Calculated properties

intermetallic BaMg₅Tl₂ (Immm, #71) by DFT-r2SCAN -> net magnetic moment μ 0.00 μ_B/atom
Ti2TaNb3 (P-1) by DFT-r2SCAN -> bulk modulus 155 GPa
rutile-type tantalum(IV) oxide by DFT-r2SCAN -> G 114 GPa, Young's modulus (Y) 301 GPa, ν 0.32, ρ_calc 10.1 g/cm^3, bulk modulus (K) 274 GPa, universal anisotropy factor A_U 1.9; vs experimental value: density = 9950 kg/m³
intermetallic CaLaPrZn (I4/mmm, #139) by PBEsol+U -> electronic DOS in a window of about ±0.2 eV centered on the Fermi energy 1.928 states/eV per atom, degree of spin polarisation around E_F 60.84 %, maximum spin magnetic moment on a single atom 2.442 Bohr magnetons
strontium bismuth selenide Sr₂Bi₂Se₅ (P-3m1, #164), temperature: 300 K by r2SCAN+rVV10 -> κ_L,a 2.6 W m-1 K-1, LTC along the b-axis 2.6 W m-1 K-1, lattice thermal conductivity κ_l in the c direction 0.75 W m-1 K-1
intermetallic Mg₂Zn₃Al (R-3m, #166), biaxially strained by -1.6% in the (0001) plane by DFT-r2SCAN -> lowest optical phonon frequency at Γ (imaginary shown as negative) 81.42 cm⁻¹
Ca (111) (Fm-3m) contact to ZnV₂O₆ (201) (C2/m) by r2SCAN+rVV10 with HSE06 band edges (remark: this method failed a lab check: a barrier's change between two metals on one substrate) -> electron Schottky barrier 0.40 eV, hole Schottky barrier 3.19 eV
SiSb (R3m) by optB88-vdW -> average volume per atom 28.9 Å3/atom
aluminium antimonide by DFT-PBEsol -> mean clamped-ion dielectric constant 11.85, direction-averaged n(0) 3.442, refractive index difference n_e − n_o 0.000; vs experimental value: electronic permittivity = 10.24, refractive index = 3.3 (cubic, at 1058 nm)
thallium barium iron bromide TlBaFe₂Br₈ (P1, #1) by r2SCAN+U+rVV10 -> net magnetic moment μ 0.00 μ_B/atom
InGaO₃ (0001) (P6₃/mmc)/Ta₂O₅ (100) (C2/c) heterostructure by r2SCAN+rVV10 with HSE06 band edges -> valence band offset E_v(InGaO₃) − E_v(Ta₂O₅) -0.486 eV, conduction band offset E_c(InGaO₃) − E_c(Ta₂O₅) -1.88 eV
copper platinum sulfide CuPt₂S₄ (P2/m, #10), conduction-band electrons by HSE06 with spin–orbit coupling -> highest power factor normalised by the relaxation time at 300 K 13 ×10¹⁰ W/(m K² s), highest power factor normalised by the relaxation time at 600 K 40 ×10¹⁰ W/(m K² s), highest power factor normalised by the relaxation time at 900 K 67 ×10¹⁰ W/(m K² s)
Os2NBr8 (P-1) by r2SCAN+rVV10 -> first-neighbor distance r(Os–N) 1.75 Å, first-neighbor distance r(Os–Br) 2.43 Å
lithium hexafluorogermanate (P4₂/mnm, #136) by DFT-r2SCAN -> pressure derivative of the band gap 54.5 meV/GPa, calculated band-gap deformation potential dE_g/d ln V -3.22 eV, calculated derivative of the smallest direct gap with respect to ln V -3.22 eV, bulk modulus (K) 59.0 GPa
amorphous indium gallium zinc oxide (In₀.₆₁Ga₀.₃₂Zn₀.₀₇O₁.₄₆₅) by r2SCAN+rVV10 (remark: a learned potential made the glass) -> Cahill-Watson-Pohl minimum thermal conductivity at T = 300 K 0.91 W m-1 K-1, high-temperature minimum thermal conductivity (Cahill model) 1.0 W m-1 K-1, longitudinal sound speed c_L 4.97 km s⁻¹, transverse elastic wave velocity 2.52 km s⁻¹
1L-WSi₂N₄ on a Ti (0001) electrode by r2SCAN+rVV10 -> unrelaxed separation energy per unit area 1.316 J/m2, out-of-plane spacing between the 2D layer and the electrode 2.243 Å, work function Φ of the contact 4.676 eV, vacuum-level shift ΔE_vac upon sheet adsorption -1.055 eV